DFT results

r²SCAN predicts that Na₂Ba₄Ru₂O₁₁ (space group Amm2, #38) has an energy above hull of 0.0 meV/atom, a cohesive energy of 4.98 eV/atom and a density of 5.58 g/cm³.
rVV10 gives Ga₂AlB₂N₅ (space group Imm2, #44) a lowest optical phonon at the zone centre (negative if imaginary) of 151.8 cm⁻¹.
r²SCAN+rVV10 gives Ga₁₂Te₈₈ glass (remark: a learned potential made the glass) a density of 5.628 g/cm³, a Young's modulus of 21.054 GPa, a mean coordination of 2.547, a mean bond length of 2.780 Å and a formation energy of -0.002 eV/atom.
r²SCAN predicts that EuMgZn (space group P-62m, #189) has a field gradient Vzz (Eu) of 3.34 ×10²¹ V/m², a field gradient's asymmetry (Eu) of 0.62, a quadrupole coupling size (Eu) of 72.9 MHz, a highest NQR line (Eu) of 20.5 MHz, a field gradient Vzz (Mg) of -0.30 ×10²¹ V/m² and a field gradient's asymmetry (Mg) of 0.73.
r²SCAN gives Mg₂NiZn₂ (space group Ibam, #72) an energy of formation of -0.11 eV/atom.
rVV10 predicts that alpha-Bi₂SeO₅ (+0.8% isotropic strain within the (100) plane) has a volume of 16.6 Å³/atom. Experimentally, unstrained Bi2SeO5 (Aem2) has a volume of 15.91 Å³/atom (293 K, diffraction).
r²SCAN with HSE06 band edges gives substitutional Al on the Mg site (Al_Mg) in MgNH (space group P6/m, #175) (6k site at (0.13, 0.72, 0.5), chemical potentials set by the host's decomposition phases) a formation energy with Fermi level in mid gap of -0.02 eV.
r²SCAN predicts that GaHf₂O₄ (space group P2₁/m, #11) has a density of 9.09 g/cm³, a cohesive energy of 7.04 eV/atom and a states at Fermi level of 0.045 per eV per atom.
r²SCAN predicts that Cd6S2SeTe3 (space group Cm) (+2% biaxial strain in the (001) plane) has a longest distance from Te to its first shell of neighbours of 2.869 Å and a strain normal to the (001) plane of -2.631 %.
r²SCAN predicts that the (2-1-13) surface of Li8PbO6 (space group R-3) (ending in Li over Li, Li and 2 O) has a filled surface states above valence top of 0.25 eV, an empty surface states below conduction bottom of 0.63 eV and a tensile surface stress averaged over directions of 1.7 N/m.
r²SCAN gives MgNiZn (space group I4mm, #107) a volume of 14.1 Å³/atom.
r²SCAN+rVV10 predicts that C₂₂H₃₂N₂NiO₁₀ (space group P1, #1) has a mean electron mass of 35.00 m_e.
r²SCAN+U predicts that the (10-1) face of Sr₂Mn₃(HPO₄)₂(PO₄)₂ (space group P2₁/c, #14) (terminated by O over O and Sr) has a surface energy of 0.87 J/m2.
HSE06 predicts that EuBe₂(BO₃)₂ (space group Fddd, #70) has a calculated least direct gap of 3.81 eV.
r²SCAN+U predicts that Fe2(SeO3)3 (space group P63/m) (at 600 K) has a lattice thermal conductivity (a) of 0.99 W/(m K), a lattice thermal conductivity (b) of 0.99 W/(m K) and a lattice thermal conductivity (c) of 2.9 W/(m K).
r²SCAN + spin-orbit coupling gives electron carriers in BaZnPb (space group P6₃/mmc, #194) (remark: The undoped crystal's own electrons and holes change the coefficient by 10 μV/K or more up to 10²¹ per cm³ at 300 K, up to 10²¹ at 600 K and up to 10²¹ at 900 K, and the second set's often at heavier doping and lower temperature too. Those values hang on the overlap, and on giving electrons and holes the same relaxation time. r2SCAN can close a real gap) a highest power factor over relaxation time (300 K) of 7.1 ×10¹⁰ W/(m K² s), a highest power factor over relaxation time (600 K) of 24 ×10¹⁰ W/(m K² s) and a highest power factor over relaxation time (900 K) of 40 ×10¹⁰ W/(m K² s).
r²SCAN+rVV10 predicts that C9H11NO5S (space group P21) has an energy of formation of -0.46 eV/atom.
LDA gives TiVI₆ (space group P-31m, #162) (remark: not the ground state; doubtful: it includes the strain energy of another functional's geometry) an energy of formation of -1.01 eV/atom.
r²SCAN predicts that wilkmanite (Ni₃Se₄) has a Curie temperature of 300 K, a mean field temperature of 374 K and a magnon bandwidth of 346 meV.
r²SCAN+U gives perovskite CeScO₃ a mean phonon frequency (Ce) of 126 cm-1, a mean phonon frequency (Sc) of 295 cm-1 and a mean phonon frequency (O) of 376 cm-1.
PBE0 gives the O–Si complex (Oᵢ–Si_Al) in alpha-Al₂O₃ a binding energy (positive if they attract) (Si_Al(+1) + O_i(+1) → Si_Al–O_i(+2)) of -0.18 eV, a binding energy (positive if they attract) (Si_Al(+1) + O_i(0) → Si_Al–O_i(+1)) of 0.30 eV, a binding energy (positive if they attract) (Si_Al(+1) + O_i(-2) → Si_Al–O_i(-1)) of 0.97 eV and a binding energy (positive if they attract) (Si_Al(-1) + O_i(-2) → Si_Al–O_i(-3)) of 0.36 eV.
r²SCAN gives the (100) face of Mg₁₄CdZnO₁₆ (space group Pmmm, #47) (terminated by Mg₈O₈ over Mg₆CdZnO₈ and, on the other side, terminated by Mg₆CdZnO₈ over Mg₈O₈) a mean surface energy of 0.96 J/m², an empty surface states below conduction bottom of 1.01 eV and a mean tensile surface stress averaged over directions of 3.6 N/m.
RPBE gives rock-salt SrO an isotropic shear modulus of 50.8 GPa, an isotropic Young's modulus of 124 GPa, an isotropic Poisson's ratio of 0.226, an elastic constant C11 of 138 GPa, an elastic constant C12 of 44.4 GPa and an elastic constant C13 of 44.4 GPa. In the lab, SrO (Fm-3m) shows a shear modulus of 59 GPa (rocksalt), a Young's modulus of 142.3 GPa (300 K, Hill average of single-crystal elastic constants), a Poisson's ratio of 0.212 (300 K, Hill average of single-crystal elastic constants), a C11 of 160.1 GPa (rock salt, single crystal) and a C12 of 43.5 GPa (cubic, single crystal, 300 K).
r²SCAN gives Li₂CeP₂ (space group P-3m1, #164) a highest polar longitudinal frequency of 410 cm-1.